Calculated properties

Crystal, Space group, Case, Theory, Remark, Result, measured
cubic LaH2, -, -0.5% isotropic strain within the (001) plane, PET-MAD-S 1.6 (machine-learned potential), without LO-TO splitting, highest optical phonon frequency at Γ 952 cm^-1, -
GdNbN2, P63/mmc, -, r2SCAN meta-GGA, -, D_calc 9.28 g cm⁻³; formation energy with respect to competing phases 11 meV atom⁻¹; cohesive energy of the solid 6.56 eV/atom; DOS at the Fermi level 0.02 per eV per atom, -
NbMoCN, P63mc, "(11-20) surface, 7.3 Å film", DFT (PBE), -, theoretical Eg 0.00 eV, -
LuNiAs, F-43m, -, HSE06 hybrid DFT, -, theoretical Eg 0.70 eV, -
Ta2VN3, P-6, -, MACE-MPA-0 (machine-learned potential), without LO-TO splitting, highest optical phonon frequency at Γ 480 cm^-1, -
HfMo2, Fd-3m, -, r2SCAN meta-GGA, -, E_form -0.17 eV/atom, "formation enthalpy = -19.2 kJ/mol (powder, high-temperature direct synthesis calorimetry)"
PtO2, P-3m1, -, "PET-MAD, harmonic (on a structure that the potential relaxed and DFT didn't)", -, "wavenumber of the lowest-lying q = 0 optical phonon computed with an ML potential (negative for an unstable mode) 491 cm^-1; ω_max(Γ) (MLIP, no LO-TO splitting) 558 cm^-1; lowest cell-doubling zone-boundary phonon frequency (MLIP, imaginary modes shown as negative) 20 cm^-1; imaginary soft-mode frequency from an ML potential (most negative value, 0 if none) 0 cm^-1; MLIP maximum phonon frequency 613 cm^-1; MLIP-predicted mean phonon wavenumber 409 cm^-1", "PtO2 (α, P-3m1): highest zone-centre phonon = 560 cm⁻¹ (Eg, highest of Raman-active modes only, Raman scattering)"
RhPtAl2, P4/mmm, -, r2SCAN meta-GGA, -, elastic stiffness coefficient c44 102.3 GPa, -
KCuMnS2, Cccm, -, DFT (PBE), -, D_calc 3.62 g cm⁻³; formation energy with respect to competing phases -4 meV atom⁻¹; cohesive energy of the solid 3.66 eV/atom, -
WMo2S3Se3, Cm, "nanosheet, 2-layer stack", PBE+D3(BJ), -, cleaving energy 0.56 J m-2, -
KTlBr2, Amm2, -, r2SCAN+rVV10, -, net magnetization 0.00 μB/atom, -
demicheleite-(Br) (BiSBr), -, -3% isotropic strain within the (100) plane, PBE+D3(BJ), -, directional harmonic mean hole mass ⟨1/mh*⟩⁻¹ 0.806 m0; E_strained − E_unstrained 10.31 meV atom⁻¹; mean in-plane normal stress in the tension-positive convention -2.174 GPa, -
Sr2Hg2PbBi, P3m1, -, HSE06 hybrid DFT, -, D_calc 8.69 g cm⁻³, -
SrPtZn2, R-3m, -, r2SCAN meta-GGA, -, E_form -0.55 eV/atom, -
HfSiC2, R3m, +2.4% isotropic strain within the (0001) plane, DFT (PBE), doubtful, electron effective mass m* 0.51 m0, -
hR3-CaSi2, -, "neutral V_Si defect, biaxially strained by -1.2% in the (0001) plane, supercell of 48 atoms, silicon-rich", r2SCAN meta-GGA, -, defect formation enthalpy ΔHf 2.70 eV, -
half-Heusler ScNiSb, F-43m, -, PET-OMAD-S (machine-learned potential), -, bulk modulus 108 GPa, -
Li2AlCrO4, P2/c, "double counting: following, kelvin: 600", "PBEsol+DMFT at 600 K, paramagnetic", -, DMFT band gap in the paramagnetic phase 3.2 eV; largest dynamically screened local magnetic moment along a single axis in the paramagnetic phase (DMFT) 2.9 Bohr magnetons; maximum root-mean-square z component of the instantaneous local moment in DMFT 3.06 Bohr magnetons, -
NiGa2, P-3m1, -, DFT (PBE), -, theoretical Eg 0.00 eV, -
Cs2NaInCl6, Fm-3m, +1.6% isotropic strain within the (001) plane, DFT (PBEsol), -, static relative permittivity 9.6, -
rock-salt TiN, -, +1.6% uniaxial strain parallel to [111], DFT (PBEsol), -, lowest Γ-point phonon frequency excluding acoustic modes (imaginary reported as negative) 523.1 cm^-1; ab-plane electron-phonon resistivity at 300 K 14.57 μΩ cm; phonon-induced electrical resistivity in the c direction at 300 K 15.28 μΩ cm; e-ph coupling constant 0.685; electron mean free path λ (300 K) 4.189 nm, "unstrained TiN (NaCl type, Fm-3m): resistivity = 22 μΩ cm; unstrained TiN (rock-salt, Fm-3m): resistivity = 25 μΩ cm"
Ag2CuSn, I-4m2, -, DFT (PBEsol), -, E_form 0.04 eV/atom, -
Eu2IBrF2, P4/nmm, -, r2SCAN+rVV10, -, atomic volume 23.4 Å3/atom, -
K3As2F9, R32, -, HSE06 hybrid DFT, -, theoretical direct band gap 6.37 eV, -
TiMoAl2, I4/mmm, -, PET-OMat-S (machine-learned potential), -, lowest Γ-point phonon frequency excluding acoustic modes (imaginary reported as negative) 200.2 cm^-1, -
Zr3I2Br4, Cm, -, r2SCAN meta-GGA, -, largest principal effective mass of holes 18.79 m0; hole DOS mass 1.81 m0; energy separation between the highest and second-highest valence bands at the VBM k-point 0.03 eV; closest approach in energy of the top valence band to the next lower band around the VBM 0.00 eV, -
Zn2P3Cl, C2/c, -, r2SCAN+rVV10, -, atomic volume 19.0 Å3/atom, -
AgCoF3, Cmmm, -, r2SCAN+U, -, E_form -1.80 eV/atom, -
NaReO4, Cmcm, start: r²SCAN, GW (G₀W₀@r2SCAN), -, theoretical Eg 7.72 eV, -
NiAgIr2, P4/mmm, in the NiAgCu2 lattice, DFT (PBE), doubtful, average band velocity magnitude at EF 3.348 10⁵ m/s, -
osarsite (OsAsS), -, -, DFT (PBEsol), -, theoretical direct band gap 1.44 eV, -
Ga(BH4)Cl2, P21/m, -, PBE+D3, -, D_calc 1.97 g cm⁻³, -